compound, space group, case, measured, method, remark, result
Nb3Se2, I4/mmm, -, -, vdW-DF3-opt2, -, net spin moment 0.00 Bohr magnetons per atom
germanium monotelluride, P63mc, -, GeTe (Fm-3m): volume 27.16 Å³/atom (diffraction), r²SCAN+rVV10, -, average volume per atom 28.0 A^3/atom
tristrontium tungstate, P21/c, n-type conduction, -, HSE06 + SOC, -, maximum S²σ/τ at 300 K for abs(S) ≥ 100 μV/K 7.8 ×10¹⁰ W/(m K² s)
Y2AuCuSi2, P-6m2, "Va_Au⁰ center, 24-atom cell, from the pure elements", -, GGA-PBEsol, -, formation enthalpy 1.85 eV
MgIrSn, Pnma, -, -, r²SCAN, -, distance between the nearest iridium and tin atoms 2.62 angstrom; distance between the nearest magnesium and iridium atoms 2.74 angstrom
barium disilicide, P6/mmm, -, -, LDA, -, lowest zone-center optical phonon frequency (negative if imaginary) -80.86 cm^-1
Mg6Zn2Ga, Immm, -, -, r²SCAN, -, spectral extent of optical hyperbolicity 0.00 eV; average interband ε₂ between 800 and 2500 nm 78
FeCo2Ga4, I4/mmm, -, -, r²SCAN + SOC, -, magnetocrystalline anisotropy K 0.82 MJ/m³; magnetic anisotropy energy (MAE) 0.16 meV per magnetic atom
AcFeTcO6, P312, -, -, r²SCAN+U, -, "calculated smallest direct band-gap energy Eg,dir 0.18 eV; calculated fundamental gap including spin–orbit effects 0.13 eV"
titanium diselenide–1L-WSSe (Se side down) interface, -, -, -, r²SCAN+rVV10, -, unrelaxed interfacial cleavage energy 0.285 J/m2; interface distance d 3.473 angstrom; work function Φ of the contact 5.517 eV; vacuum level shift on adding the 2D layer 0.403 eV
Cu12Sb4S13, I-43m, -, -, rev-vdW-DF2, -, net spin moment 0.00 Bohr magnetons per atom
terbium arsenide, Fm-3m, -, -, r²SCAN, -, shear modulus 58.3 GPa; elastic modulus 142 GPa; Poisson's ratio σ 0.21; ρ_calc 7.82 g cm⁻³; bulk modulus −V(∂P/∂V) 82.7 GPa; AU 0.53
In2Se2S, I41md, electrons, -, r²SCAN + SOC, -, thermoelectric power (TEP) at 900 K with doping of 1e+18 per cubic centimetre -466 μV K⁻¹; thermoelectric power (TEP) at 900 K with doping of 1e+19 per cubic centimetre -272 μV K⁻¹; thermoelectric power (TEP) at 900 K with doping of 1e+20 per cubic centimetre -110 μV K⁻¹
MgBeSi2P4, I-4, -, -, PET-OMat-S (machine-learned potential), -, average volume per atom 19.0 A^3/atom
Ni7Sb3, C2/m, -, -, r²SCAN, -, average Bader volume of Ni 11.7 Å3; average Bader volume of Sb 17.4 Å3
TmPd2Si2, I4/mmm, -, -, r²SCAN, -, g(EF) 0.42 per eV per atom
GaCr4S8, F-43m, -, -, r²SCAN, -, EF-referenced center of mass of the occupied S 3p partial DOS -3.08 eV
Sr9B8O2N12S5, C2, -, -, r²SCAN+rVV10, -, formation enthalpy -1.71 eV per atom
In6Se7, P21/m, "H_i center, in the growth that favours it most", -, r²SCAN+rVV10 with HSE06 band edges, further charges may be stable, formation energy in the +1 charge state with the Fermi level at the valence band maximum 1.25 eV
ordered RhGa0.25Al0.75, P4/mmm, -, -, rev-vdW-DF2, doubtful: it includes the strain energy of another functional's geometry, formation enthalpy -0.91 eV per atom
mercurous tungstate, C2/c, -, -, r²SCAN, without LO-TO splitting, highest-frequency Γ mode without LO–TO splitting 909 cm^-1
rock-salt InN, Fm-3m, -3% uniaxial strain along [110], unstrained InN (P63mc): volume 15.39 Å³/atom (diffraction), GFN1-xTB (tight binding), -, average volume per atom 14.2 A^3/atom
ordered W0.5Mo0.5, Fd-3m, -, -, r²SCAN, -, "electrical resistivity due to phonon scattering at 300 K in the direction of highest conductivity, calculated with r²SCAN 6.15 μΩ cm; resistivity anisotropy ρ_max/ρ_min (r2SCAN) 1.00; Ziman resistivity ρe-ph at T = 77 K (r²SCAN) 0.72 μΩ cm; temperature coefficient of the phonon-limited resistivity at 300 K in r2SCAN 0.377 % per K; r2SCAN Drude scattering time τ at 300 K 14.2 fs; unscreened plasma frequency ωp from the r²SCAN functional 7.48 eV"
Tl2NiMn2O6, R-3, -, -, HSE, -, "calculated smallest direct band-gap energy Eg,dir 2.22 eV; calculated fundamental gap including spin–orbit effects 1.50 eV"
Sr3Sc2O7, I4/mmm, on the lattice of Ba3Sc2O7, -, GGA-PBEsol, -, lowest zone-center optical phonon frequency (negative if imaginary) -32.53 cm^-1
C16H12N2NiO8S4, P-1, -, -, r²SCAN+rVV10, -, conduction-band effective mass at 17° from [1−11] 3.5 m_e; conduction-band effective mass at 16° from [1−1−1] 7.9 m_e; conduction-band effective mass at 26° from [110] 21 m_e
Lu2OsAl3, P63/mmc, He_i center, -, r²SCAN, -, net spin moment change of the simulation cell after inserting one helium atom 0.00 Bohr magnetons
CaAg2F6, P-1, -, -, r²SCAN+rVV10, -, logarithmic volume derivative of the magnetic moment 0.20; bulk modulus −V(∂P/∂V) 68.7 GPa
amorphous Sb28Ga10Te62, -, -, -, r²SCAN, a learned potential made the glass, DC dielectric constant 42.015
Hf3TiS4Se4, Pm, -, -, rVV10, -, lowest zone-center optical phonon frequency (negative if imaginary) -81.61 cm^-1
Gd6As2P3Te, C2/m, -, -, r²SCAN, -, bulk modulus B0 80 GPa
V2PdN, Pmmn, -, -, r²SCAN, -, average Bader volume of V 9.5 Å3; average Bader volume of Pd 17.7 Å3; average Bader volume of N 9.4 Å3